{"compound": "Zn2GeSiP4", "space_group": "I-4", "method": "r²SCAN", "elastic constant (C11) [GPa]": 142, "elastic constant (C12) [GPa]": 59.9, "elastic constant (C13) [GPa]": 63.7, "elastic constant (C33) [GPa]": 141, "elastic constant (C44) [GPa]": 74.1, "elastic constant (C66) [GPa]": 72.3}
{"compound": "Ti2NiRh2CuAl2", "space_group": "P-4m2", "method": "r²SCAN", "mean Bader basin volume (Ti) [Å³]": 9.4, "mean Bader basin volume (Ni) [Å³]": 15.3, "mean Bader basin volume (Rh) [Å³]": 22.9, "mean Bader basin volume (Cu) [Å³]": 15.0, "mean Bader basin volume (Al) [Å³]": 7.1}
{"compound": "ZrPt2Cu2", "space_group": "C2/m", "method": "r²SCAN", "formation energy [eV/atom]": -0.62}
{"compound": "KInSe2", "space_group": "C2/c", "method": "HSE", "theoretical least direct gap [eV]": 2.53, "theoretical band gap with spin-orbit coupling [eV]": 2.44, "experimental value": "KInSe2 (C2/c): band gap 2.71 eV (film, UV/visible spectroscopy), optical gap 2.71 eV (at an unstated temperature, from a Tauc plot of absorption, on a film)"}